Computed values

- TaNi6Tl (P4/mmm): HSE06 volume 12 Å³ per atom
- Tl2CoF6 (F-43m): r2SCAN volume 16 Å³ per atom
- Ba3Bi2O (Cmcm): r2SCAN+rVV10 volume 35 Å³ per atom
- Ni2ZrIn (Pmma): r2SCAN volume 16 Å³ per atom
- Zr2ReFe3 (R-3m): r2SCAN volume 15 Å³ per atom
- SrO2 (strontium peroxide) (C2/c): AM05 volume 15 Å³ per atom [measured: SrO2 (I4/mmm): volume = 13.76 Å³/atom (diffraction)]
- CsAgMgTe2 (I-4m2): PET-OMat-S (machine-learned potential) volume 35 Å³ per atom
- WAu3Ni (C2/c): PBEsol volume 15 Å³ per atom
- Y2AsBi (P4/nmm): HISS volume 32 Å³ per atom
- CeRuCo (Imma): PBEsol volume 16 Å³ per atom
- Pd9Ag2Sb (P4/mmm): r2SCAN volume 16 Å³ per atom
- ScCu2P2 (P-3m1): r2SCAN volume 15 Å³ per atom
- half-Heusler ZnNiSb: r2SCAN+rVV10 volume 17 Å³ per atom
- monoclinic nickel diphosphide: optB88-vdW volume 15 Å³ per atom [measured: volume = 14.59 Å³/atom (diffraction)]
- HgCd2Te3 (Cc): B3LYP volume 37 Å³ per atom
- Fe2NiSn3 (Cmmm): PBEsol volume 17 Å³ per atom
- ScPSe3 (P2_1/m): PET-OMAD-S+D3(BJ) (machine-learned potential) volume 21 Å³ per atom
- BaZnO (P4/nmm): r2SCAN volume 20 Å³ per atom
- NiCu4Al2 (R-3m), +2.4% uniaxial strain along [11-20]: r2SCAN+rVV10 volume 12 Å³ per atom
- Cs2HgSn3S8 (P2_12_12_1): MS2 volume 33 Å³ per atom [measured: volume = 30.25 Å³/atom (293 K, diffraction)]
- SnGeCl2F4 (Cm): optB86b-vdW volume 18 Å³ per atom
- Rh3Pd2Ga3 (Immm): r2SCAN volume 14 Å³ per atom
- K3Pr2PmSe6 (C2/m): r2SCAN+rVV10 volume 31 Å³ per atom
- ordered PaSb0.5As0.5 (R-3m): r2SCAN+rVV10 volume 26 Å³ per atom